Formula	Symmetry	Functional	ΔE$_f$ [eV atom⁻¹]	lab value
Na3WN3	Pc	r2SCAN meta-GGA	-0.59	Na3WN3 (Cc): formation enthalpy -358.7 kJ/mol (high-temperature calorimetry)
TaRhPt	Imm2	r2SCAN meta-GGA	-0.66	-